Lutetium has an electron affinity of 0.24 eV.

The element hafnium has an electron affinity of 0.18 eV.